{"compound": "CaMg₂N₂(0001)/AgGaTe₂(101)", "method": "r2SCAN+rVV10 with HSE06 band edges", "valence band step from AgGaTe₂ to CaMg₂N₂ [eV]": 0.17, "conduction band step from AgGaTe₂ to CaMg₂N₂ [eV]": 2.42}
{"compound": "RbK₂LuV₂O₈", "space_group": "P3̄m1", "method": "r²SCAN", "electric field gradient (EFG) V_zz at rubidium nuclei [×10²¹ V/m²]": -3.56, "asymmetry parameter of the electric field gradient at Rb": 0.00, "Rb quadrupolar coupling magnitude [MHz]": 11.5, "Rb NQR frequency ν_NQR (highest line) [MHz]": 5.74, "electric field gradient (EFG) V_zz at potassium nuclei [×10²¹ V/m²]": -0.34, "asymmetry parameter of the electric field gradient at K": 0.00}
{"compound": "YAgSn intermetallic", "space_group": "P6̄m2", "method": "HSE06", "density of states within about 0.4 eV of the Fermi energy [states/eV per atom]": 0.229}
{"compound": "Cs₂TeBr₃Cl₃", "space_group": "Cm", "method": "r²SCAN", "formation energy [eV atom⁻¹]": -1.45}
{"compound": "C4H4BrN2O3Rb", "space_group": "P21/c", "method": "r2SCAN+rVV10", "Br quadrupolar coupling magnitude [MHz]": 36.5, "Br NQR frequency ν_NQR (highest line) [MHz]": 19.6}
{"compound": "HfZn₂Al₅ intermetallic", "space_group": "C2/m", "method": "r²SCAN", "5d orbital population per Hf atom (occupied states)": 3.6, "E_F-referenced center of mass of the occupied Hf 5d partial DOS [eV]": -2.53, "3d orbital population per Zn atom (occupied states)": 9.9, "E_F-referenced center of mass of the occupied Zn 3d partial DOS [eV]": -7.90, "3p orbital population per Al atom (occupied states)": 2.4, "E_F-referenced center of mass of the occupied Al 3p partial DOS [eV]": -3.94}
{"compound": "MgSO4·H2O", "space_group": "C2/c", "system": "H vacancy", "method": "r2SCAN with HSE06 band edges", "(0/−) acceptor level above the valence band [eV]": 1.80, "(0/−) acceptor level below the conduction band [eV]": 5.87}
{"compound": "SnO", "system": "Cl migration by the interstitial mechanism, tetragonal, charge -1", "method": "RPA+ on r2SCAN's orbitals", "remark": "this method missed its lab check", "migration barrier in the (0 0 1) plane [eV]": 0.08}
{"compound": "zinc chloride (ZnCl₂)", "space_group": "P3̄m1", "method": "r²SCAN", "V/N [Å^3/atom]": 22.2, "measured": "ZnCl2 (P21/c): volume 25.33 Å³/atom (diffraction)"}
{"compound": "RbPrSe2", "space_group": "R-3m", "system": "at 1 GPa", "method": "HSE06", "net magnetic moment μ [Bohr magnetons per atom]": 0.50}
{"compound": "GeAs₂", "space_group": "Pbam", "system": "atomically thin sheet, 1 monolayer", "method": "LDA", "directionally averaged hole effective mass (harmonic mean) [m0]": 0.704}
{"compound": "Mn5OF11", "space_group": "P1", "method": "r2SCAN+U", "elastic constant C11 [GPa]": 50.8, "elastic constant C12 [GPa]": 25.7, "elastic constant C13 [GPa]": 12.1, "elastic constant C22 [GPa]": 78.2, "elastic constant C23 [GPa]": 27.3, "elastic constant C33 [GPa]": 45.9}
{"compound": "ordered Sn₀.₂₅Ge₀.₇₅O₂", "space_group": "Immm", "system": "Sn_Ge defect, 4f site at (0.25, 0.5, 0), at the chemical potential limit giving the lowest defect formation energy", "method": "r2SCAN with HSE06 band edges", "formation energy (E_F = E_g/2) [eV]": 0.34}
{"compound": "C-type Y₂O₃", "system": "Ca_Y defect, Wyckoff position 8a at (0, 0, 0), chemical potentials most favourable to the defect", "method": "r2SCAN with HSE06 band edges", "remark": "further charges may be stable", "formation energy (E_F = E_g/2) [eV]": -0.16}
{"compound": "NbNi2Ir", "space_group": "Pmmn", "method": "r²SCAN", "unscreened intraband plasma energy [eV]": 2.48, "lowest unscreened intraband plasma energy over electric-field directions [eV]": 2.43, "energy of the lowest plasmon mode [eV]": 15.06, "opaque-surface solar absorptance α_sol [%]": 38, "luminous transmittance T_lum for a 10 nm thin film [%]": 11, "hyperbolic bandwidth [eV]": 0.00}
{"compound": "Ba2Pt4Ga3Sn", "space_group": "P-4m2", "method": "r²SCAN", "bulk modulus B [GPa]": 93}
{"compound": "RhPoCl", "space_group": "C2/m", "method": "r2SCAN + spin-orbit coupling", "r²SCAN energy gap with spin-orbit interaction [eV]": 0.73}
{"compound": "Rh₅Zn intermetallic", "space_group": "P4/mmm", "method": "r²SCAN", "4d orbital population per Rh atom (occupied states)": 8.2, "E_F-referenced center of mass of the occupied Rh 4d partial DOS [eV]": -2.95, "3d orbital population per Zn atom (occupied states)": 10, "E_F-referenced center of mass of the occupied Zn 3d partial DOS [eV]": -7.19}
{"compound": "amorphous Si60C40 at 2.417 g/cm³", "method": "r2SCAN+rVV10", "remark": "a learned potential made the glass; this method failed its lab check; its conductivities tend to be low", "thermal conductivity (Allen-Feldman, 300 K) [W/mK]": 0.912, "thermal diffusivity coefficient at room temperature [mm²/s]": 0.496}
{"compound": "Mg₂Si(110) covered by BaF₂(110), coincidence cell 3", "method": "r2SCAN+rVV10", "work of separation per unit area [J m⁻²]": 1.07, "minimum atom–atom distance between film and substrate [Å]": 1.98, "interfacial dipole energy [eV]": -2.69}
{"compound": "P-3m1 Tm2O2S(01-11) on P2/c InTaO4(010)", "method": "r2SCAN+rVV10", "work of separation per unit area [J m⁻²]": 1.24, "minimum atom–atom distance between film and substrate [Å]": 2.17, "interfacial dipole energy [eV]": 0.228}
{"compound": "MgScPt4Ge2", "space_group": "Amm2", "method": "HSE06", "remark": "doubtful: it includes the strain energy of another functional's geometry", "formation energy [eV atom⁻¹]": -0.95}
{"compound": "platinum palladium germanide (Pt₂PdGe)", "space_group": "Fmmm", "method": "r²SCAN", "remark": "doubtful: the average over energy may be far from the value at the Fermi level itself, and can even change the other way", "density of states within about 0.2 eV of the Fermi energy [states/eV per atom]": 0.202}
{"compound": "ordered Cs₁.₅Na₀.₅S", "space_group": "P2₁/m", "method": "r2SCAN+rVV10", "modulus of elasticity in shear [GPa]": 11, "elastic modulus (E) [GPa]": 28}